DFT results

With r2SCAN with spin–orbit coupling, we obtain for Cl2 Si1 Y2 [P$\bar{3}$m1] a valence-band spin splitting of 0.00 meV, a valence-band spin-splitting coefficient α of 0.00 eV Å, a CB spin splitting of 0.00 meV and a k-linear conduction-band spin-splitting coefficient of 0.00 eV Å.
Calculations on half-Heusler TiPdSn [F-43m] with DD-r2SCANH with spin-orbit coupling yield a calculated band gap of 0.71 eV.
With r2SCAN meta-GGA, we obtain for Ga3 Os1 [P4$_{2}$/mnm] a phonon cut-off frequency ν$_{max}$ of 330 1/cm, a maximum longitudinal phonon frequency at the Gamma point of 330 1/cm, an arithmetic mean of the phonon frequencies of 164 1/cm, a Θ$_{D}$ from the first moment of the phonon DOS of 315 K, a largest phonon band gap of 27 1/cm and a vibrational zero-point energy of 30.6 meV per atom.
Calculations on C$_{4}$H$_{8}$ClN [P2$_{1}$/c] with r2SCAN+rVV10 yield a hole eff. mass (c direction) of 4.0 mₑ and a hole effective mass along b of 9.1 mₑ.
With HSE06 hybrid DFT, we obtain for Fr1 In1 Se2 [R$\bar{3}$m] a calculated band gap of 1.68 eV.
Calculations on ordered Sn$_{0.5}$Ge$_{0.5}$Se [R3m] with r2SCAN+rVV10 yield an E_above_hull of 84 meV per atom, a cohesive energy per atom of 3.51 eV per atom, a volumetric mass density of 5.46 g/cm³ and an E$_{form}$ (SOC) of -0.272 eV per atom.
Calculations on Al1 Cd2 N4 P1 [Pmn2$_{1}$] with r2SCAN meta-GGA yield an average volume per atom of 12.1 Å³/atom.
With r2SCAN meta-GGA, we obtain for Cr1 Mn1 S4 Zn1 [Imma] (at 600 kelvin) (remark: metallic, and in good metals electrons carry most of the heat; the lattice part leaves out scattering by electrons, so may be too high) a κ$_{ph}$ ∥ a of 4.3 W m⁻¹ K⁻¹, a lattice thermal conductivity along [010] of 5.1 W m⁻¹ K⁻¹ and a κ$_{L}$ along c of 4.5 W m⁻¹ K⁻¹.
In experiments on In6S7 (P21/m), a = 9.088 Å (on the paper's own axes). With r2SCAN+rVV10, we obtain for hexaindium heptasulfide [P2$_{1}$/m] a unit-cell parameter a of 9.108 angstrom, a cell length b of 3.886 angstrom, a lattice parameter c of 17.190 angstrom and a β of 101.79 °.
With r2SCAN+rVV10, we obtain for the cubic Si(111)/SiO$_{2}$(101) [P4$_{1}$2$_{1}$2] interface a shortest film–substrate distance of 1.65 angstrom and an interface dipole (ID) of -2.19 eV.
With r2SCAN meta-GGA, we obtain for Ba1 Cd1 O7 V2 [Pnma] a V–O nearest-neighbor distance of 1.64 angstrom, a Cd–O nearest-neighbor distance of 2.22 angstrom and a Ba–O nearest-neighbor distance of 2.68 angstrom.
With r2SCAN meta-GGA, we obtain for Ir1 Li1 Sb1 [P4/nmm] an imaginary part of the dielectric constant due to interband transitions at 0.5 eV of 16, an imaginary part of the dielectric constant due to interband transitions at 0.75 eV of 3.7, an imaginary part of the dielectric constant due to interband transitions at 1 eV of 4.4, an imaginary part of the dielectric constant due to interband transitions at 1.25 eV of 8.6, an imaginary part of the dielectric constant due to interband transitions at 1.5 eV of 11 and an imaginary part of the dielectric constant due to interband transitions at 2 eV of 18.
Calculations on the hexagonal Ta$_{2}$AlC(0001)/cubic Ge(110) interface, fit 2 with r2SCAN+rVV10 (remark: this method failed a lab check: work of separation) yield an interface separation energy of 3.56 J/m2.
With PET-OMat-S (machine-learned potential), we obtain for ordered InP$_{0.6}$Sb$_{0.4}$ [I$\bar{4}$m2] a formation energy of -0.15 eV per atom.
With r2SCAN+rVV10, we obtain for C$_{6}$H$_{8}$N$_{4}$S [C2/c] a depth of the hole polaron level of 1.12 eV and a stabilisation energy of the self-trapped hole relative to the delocalised hole of 0.384 eV.
With r2SCAN meta-GGA, we obtain for the (001) surface of Rb2PaF7 [C2/c] (ending in F over F and Rb) a calculated E$_{g}$(surface) of 4.68 eV.
Calculations on O6 Tl1 V2 [C2/m] with r2SCAN meta-GGA yield an unscreened Drude ħω_p of 1.05 eV, a lowest principal unscreened plasma frequency of 0.44 eV, a lowest bulk plasmon energy of 0.53 eV, an interband absorption onset energy of 1.13 eV, a width of the transparency window above the plasmon of 0.60 eV and a solar absorptance at zero transmittance of 75 %.
Calculations on KLaS2 [R-3m] (at 300 K) with r2SCAN+rVV10 yield a percentage ratio of third-order to harmonic forces under classical thermal sampling of 21, a 100 × τ$_{4ph}$⁻¹/τ$_{total}$⁻¹ for heat-carrying modes of 8 and a 100 × κ$_{C}$/(κ$_{P}$ + κ$_{C}$) of 2.
Calculations on Ag3 Ga1 [P$\bar{6}$m2] with r2SCAN meta-GGA yield a width of the hyperbolic region of 0.00 eV and an average interband ε₂ between 800 and 2500 nm of 49.
With r2SCAN+rVV10, we obtain for Cl4 Ga1 Tl1 Zn1 [P2$_{1}$/m] a main component V$_{zz}$ of the EFG tensor at Tl of -5.70 ×10²¹ V/m², a Tl quadrupolar asymmetry parameter η$_{Q}$ of 0.51, a main component V$_{zz}$ of the EFG tensor at Zn of -1.21 ×10²¹ V/m², a Zn quadrupolar asymmetry parameter η$_{Q}$ of 0.22, a magnitude of e²qQ/h at the Zn site of 3.57 MHz and a highest Zn NQR frequency of 1.06 MHz.
With r2SCAN+rVV10, we obtain for P63/mmc Ta4AlC3(0001) on P-421m BaS3(100) a shortest film–substrate distance of 2.42 angstrom and an interface dipole (ID) of -0.61 eV.
With r2SCAN with spin–orbit coupling, we obtain for C$_{13}$H$_{12}$BF$_{2}$N$_{3}$ [P$\bar{1}$] a valence-band spin splitting of 0.00 meV, a valence-band spin-splitting coefficient α of 0.00 eV Å, a CB spin splitting of 0.00 meV and a k-linear conduction-band spin-splitting coefficient of 0.00 eV Å.
Calculations on Ba2 Cu1 Zn1 [P6$_{3}$/mmc] with r2SCAN+rVV10 yield a B$_{0}$ of 14 GPa.
Calculations on tetrafluorosilane [I$\bar{4}$3m] (under 2 GPa) with HSE06+BSE yield a binding energy E$_{b}$ of the lowest-energy direct exciton of 3.407 eV, an energy of the lowest optically active exciton of 8.592 eV and a real part of the complex refractive index at 589 nm with excitonic effects of 1.389.
With r2SCAN+U+rVV10, we obtain for Ag1 Fe2 I8 Tl1 [C2/m] a mean energy of the filled iron 3d states measured from the valence band edge of -5.72 eV, a n(I 5p) per atom summed over filled states of 5.4 and a mean energy of the filled iodine 5p states measured from the valence band edge of -1.85 eV.
With DFT (PBEsol), we obtain for Al1 Cu4 Zn2 [I4/mmm] a B$_{0}$ of 122 GPa.
Calculations on amorphous Zr54Cu46 with r2SCAN meta-GGA (remark: a learned potential made the glass) yield a specific mass of 7.30 g/cm³.
With r2SCAN+U, we obtain for TiV3O9 [Cc] (remark: without LO-TO splitting) an ω$_{max}$(Γ) of 1009 1/cm.
Calculations on Hf4 Ir1 Ni3 [Pmm2] with r2SCAN meta-GGA yield a CIELAB lightness of 78, an a* coordinate in CIELAB color space of 1, a CIE b* of 5 and a colour coordinate C* (CIELAB) of 5.
Calculations on L10 MnIr [P4/mmm] with r2SCAN meta-GGA yield a dν/dP of the highest-wavenumber mode of 2.3 cm-1/GPa, a mode Grüneisen parameter γ(ω$_{max}$) of 2.13, a lowest mode Grüneisen constant from 50 cm-1 upwards of 1.98 and a B of 224 GPa.
With DFT (PBEsol), we obtain for Sn1 U1 [P4/mmm] a volumetric mass density of 13.14 g/cm³, an average nearest-neighbor distance of 3.024 angstrom, a unit-cell parameter a of 3.024 angstrom, a lattice parameter c of 4.931 angstrom and a mean Sn-site bond distance (CN = 12) of 3.184 angstrom.
Calculations on Ba2AlRuO6 [Fm-3m] with r2SCAN meta-GGA yield a calculated E$_{g}$ (direct) of 0.93 eV.